First-principles data

With PET-OMat-S (machine-learned potential), we obtain for Au3 Ca2 Ga1 (Pmm2) a lowest zone-center optical phonon frequency (negative if imaginary) of 41.90 cm⁻¹.

Calculations on Hf2 O1 Si1 (P6_3/mmc) (biaxial ε_∥ = +0.5%, (0001) plane) with PET-OMat-S (machine-learned potential) yield a lowest zone-center optical phonon frequency (negative if imaginary) of 56.14 cm⁻¹.

Calculations on ordered CdS0.2Se0.2Te0.6 (R3m) with GGA-PBEsol yield a lowest zone-center optical phonon frequency (negative if imaginary) of 20.67 cm⁻¹.

Calculations on Ca4NAsTe (Cmcm) with PET-OMAD-S (machine-learned potential) yield a lowest zone-center optical phonon frequency (negative if imaginary) of 41.40 cm⁻¹.

Calculations on BaAl2O4 (P6322) with rigid-ion Morse (force field) yield a lowest zone-center optical phonon frequency (negative if imaginary) of 52.97 cm⁻¹.

Calculations on Co1 Mo2 Rh1 (Pmmm) ([001] axis strained by +3.6%, remaining dimensions unchanged) with PET-MAD-S 1.6 (machine-learned potential) yield a lowest zone-center optical phonon frequency (negative if imaginary) of 112.5 cm⁻¹.

Calculations on Ag2 Ca1 Ge1 S4 (I222) (+0.75% uniaxial deformation along [100]) with r²SCAN yield a lowest zone-center optical phonon frequency (negative if imaginary) of 51.62 cm⁻¹.

When ZnO (P63mc) is measured, the thermal conductivity is 60 W/(m K) (ceramic, 298 K, 0.5% porosity), the thermal conductivity is 60 W/(m K) (wurtzite, in the basal plane) and the thermal conductivity is 55 W/(m K) (along c, 295 K, time-domain thermoreflectance). With r²SCAN, we obtain for zinc oxide a lowest zone-center optical phonon frequency (negative if imaginary) of 92.09 cm⁻¹, a κ_l,avg (300 K) of 50.01 W/m-K, a κ_L (⊥ c, 300 K) of 48.18 W/m-K, a lattice thermal conductivity κ_L along c at room temperature of 53.67 W/m-K and an isotopically pure lattice thermal conductivity κ_pure at room temperature, averaged over x, y and z of 55.52 W/m-K.